Simulation summary

Ti5W4 in P-3m1, on the lattice of V5W4
functional: GGA-PBEsol
electron-phonon resistivity at 300 K: 51 μΩ cm

intermetallic Pt2CuZn in P4/mmm
functional: GGA-PBEsol
electron-phonon resistivity at 300 K: 5 μΩ cm

Zr2WV3 in R-3m
functional: GGA-PBEsol
electron-phonon resistivity at 300 K: 56 μΩ cm

cubic PtBi2
functional: r²SCAN
electron-phonon resistivity at 300 K: 23 μΩ cm
experimental value: resistivity = 40 μΩ cm (single crystal, 300 K, dc transport in the)

intermetallic SrAu5 in P6/mmm
functional: r²SCAN
electron-phonon resistivity at 300 K: 15 μΩ cm

intermetallic Sc3RuRh2Ga3 in P-62m
functional: r²SCAN
electron-phonon resistivity at 300 K: 64 μΩ cm

scandium titanium platinum nitride (ScTi2PtN) in I4/mcm
functional: GGA-PBEsol
electron-phonon resistivity at 300 K: 37 μΩ cm

titanium molybdenum nitride (TiMo2N) in P4/nmm
functional: GGA-PBEsol
electron-phonon resistivity at 300 K: 27 μΩ cm

barium lutetium copper germanide (BaLuCu2Ge2) in P-3m1
functional: r²SCAN
electron-phonon resistivity at 300 K: 52 μΩ cm

V2PdN in P63/mmc
functional: r²SCAN
electron-phonon resistivity at 300 K: 21 μΩ cm

NiAuIn in F-43m
functional: r²SCAN
electron-phonon resistivity at 300 K: 6 μΩ cm

Ti2Nb2N3 in I4/mmm
functional: r²SCAN
electron-phonon resistivity at 300 K: 34 μΩ cm

C1 N4 Ti5 in Immm
functional: r²SCAN
electron-phonon resistivity at 300 K: 18 μΩ cm

intermetallic CaHg2 in P6/mmm
functional: r²SCAN
electron-phonon resistivity at 300 K: 24 μΩ cm

intermetallic LaGa2 in I41/amd
functional: r²SCAN
electron-phonon resistivity at 300 K: 66 μΩ cm

intermetallic HfZr2Ru3 in P4/mmm
functional: r²SCAN
electron-phonon resistivity at 300 K: 6 μΩ cm

tantalum niobium nitride (TaNbN) in P31m
functional: r²SCAN
electron-phonon resistivity at 300 K: 34 μΩ cm

intermetallic ScHf4Cu in P4/mmm
functional: GGA-PBEsol
electron-phonon resistivity at 300 K: 86 μΩ cm

intermetallic Ca2Ni2Rh in Immm
functional: r²SCAN
electron-phonon resistivity at 300 K: 14 μΩ cm

Ca2Cu3 in P-3m1
functional: GGA-PBEsol
electron-phonon resistivity at 300 K: 9 μΩ cm